compound  symmetry  case  functional  remark  result  expt.
In2PSb  R-3m  -  r2SCAN  -  frequency of the lowest Γ-point optical mode (negative values denote imaginary frequencies) 77.40 cm^-1  -
MgGaSbTe  R3m, #160  -  HSE06  -  calculated band gap 1.09 eV  -
NaH2PO4  Fdd2, #43  -  r2SCAN  -  r2SCAN-calculated ε_inf 2.37  -
ScAuGe  P63mc  +0.5% biaxial strain in the (0001) plane  PBEsol  doubtful  density of states within about 0.2 eV of the Fermi energy 0.186 states/eV per atom  -
W3S5Se  Cm, #8  two-dimensional (2D) nanosheet, 2-layer stack  PBE+D3(BJ)  -  cleavage energy 0.58 J m-2  -
PtGe2I6  Fdd2, #43  -  r²SCAN+rVV10  -  formation energy -0.09 eV/atom  -
Cs2GaSbCl6  Fm-3m, #225  -  HSE06  -  calculated band gap 0.84 eV  -
SrGaSiH  P3m1, #156  -  PBEsol  -  unit-cell edge length a 4.150 angstrom; c-axis lattice parameter 4.851 angstrom; ρ_calc 4.279 g/cm^3; average bond length from Si to its 3 closest atoms 2.447 angstrom  a = 4.188, c = 5.003 Å (diffraction)
LiLa(CN2)2  P21/m, #11  -  HSE06  -  calculated smallest direct band-gap energy E_g,dir 4.37 eV  -
CaNiF3  Pm-3m, #221  -  r2SCAN  -  formation energy -2.43 eV/atom  -
TaMo2  I4/mmm  on the lattice of TaNi2  PBEsol  -  density of states within about 0.2 eV of the Fermi energy 0.604 states/eV per atom; ⟨v_F⟩ 7.425 10⁵ m/s; ħω_p (directional average) 9.660 eV; Drude plasma frequency for light polarized in the basal plane 9.609 eV; c-axis unscreened plasma energy 9.761 eV; orientationally averaged ρλ figure of merit 4.979 10⁻¹⁶ Ω m²  -
HfZrZn (110) surface  I4mm, #107  slab thickness = 4.5 Å  PBE  -  density of states within about 0.2 eV of the Fermi energy 1.535 states/eV per atom  -
Ba5Ca3Nb9O27  R3  -  r²SCAN, from the Fermi surface  -  mean free-carrier plasma frequency ω_pl 3.64 eV  -
NiCr2S4  P21/m  -  r²SCAN+rVV10  -  ρ_calc 4.35 g/cm^3; energy above the lowest-energy combination of other phases 49 meV atom⁻¹; cohesion energy 4.39 eV/atom; D(E_F) 0.10 per eV per atom  -
CaZnSe2  P3m1, #156  -  PBE  -  volume per atom 29.5 A^3/atom  -
Mo2FeBe3  P63/mmc, #194  -  r2SCAN  -  volume per atom 11.0 A^3/atom  -
LuCo4B4  P42/n, #86  -  a learned potential, quasi-harmonic to first order, on a structure that the potential relaxed and DFT didn't  -  α_c (300 K, MLIP) 6.9 ppm/K  -
NaRhIrAs2  I-4m2  -  r2SCAN  -  formation energy -0.53 eV/atom  -
HfBeB  I41md, #109  -  anisotropic Eliashberg theory in PBEsol  -  T_c obtained by solving the anisotropic Eliashberg equations 1.2 K  -
KNi4Al2As2  I4/mmm  -  r2SCAN  -  formation energy -0.49 eV/atom  -
Cr3MoO8  C2/m  -  r²SCAN+U  -  volume per atom 10.1 A^3/atom  -
antifluorite K2Te  -  under uniaxial strain of -1% in the [001] direction  r2SCAN  -  volume per atom 45.5 A^3/atom  unstrained K2Te (Fm-3m): volume = 45.15 Å³/atom (diffraction)
NiV2S4  Fd-3m, #227  -  PBEsol  -  maximum local magnetic moment 0.37 μB; magnetization 0.09 T; Fermi-level spin polarization magnitude 27 %; FM stabilisation energy against the most favourable competing order 4 meV per magnetic atom  -
MgZnO2  P4/mmm, #123  -  PBEsol  without LO-TO splitting  highest optical phonon frequency at Γ 499 cm^-1  -
rhombohedral perovskite BiAlO3  -  -  r2SCAN  -  dimensionless Fröhlich parameter α (electrons) 1.55; large electron polaron binding energy 97.3 meV; mean LO-phonon energy E_LO 62 meV; optical dielectric constant entering the Fröhlich polaron model 5.43; static dielectric constant ε_0 in the Fröhlich polaron model 47.6  -
Sr2FeWO6  P21/c, #14  -  PBE  -  formation energy -2.37 eV/atom  -
Cu2As (001) surface  P4/nmm, #129  -  RPBE  -  DFT (RPBE) adsorption energy for H* 0.52 eV; CH3 adsorption energy using the revised PBE functional of Hammer, Hansen and Nørskov 1.34 eV; RPBE-calculated ΔE_ads(H) − ΔE_ads(CH3) -0.82 eV  -
ZrMoN  P3m1, #156  -  r2SCAN  -  frequency of the lowest Γ-point optical mode (negative values denote imaginary frequencies) 147.8 cm^-1  -
Ni2O3  R-3, #148  -  r²SCAN+rVV10  -  ρ_calc 6.19 g/cm^3; energy above the lowest-energy combination of other phases -35 meV atom⁻¹; cohesion energy 4.81 eV/atom  Ni2O3 (phase not stated): density = 4.83 g/cm³
anatase TiO2  -  pressurized to 7.5 GPa  PBEsol  -  unit-cell edge length a 3.755 angstrom; c-axis lattice parameter 9.278 angstrom; ρ_calc 4.056 g/cm^3; average distance from each atom to its closest neighbor 1.911 angstrom; minimum first-shell distance around O 1.911 angstrom; distance from O to its farthest first-shell neighbor 1.962 angstrom  TiO2 (anatase, I41/amd) at ambient pressure: a = 3.784, c = 9.507 Å, density = 3.893 g/cm³ (298 K, X-ray diffraction)
Hf3O4F4  Cmmm, #65  -  HSE06, of the electrons alone, at long wavelengths  -  Δn 0.229; n 1.753  -
CsTl2F6  Fm-3m, #225  ISPIN = 1  r2SCAN  -  ρ_calc 5.91 g/cm^3; cohesion energy 3.32 eV/atom; D(E_F) 0.11 per eV per atom  -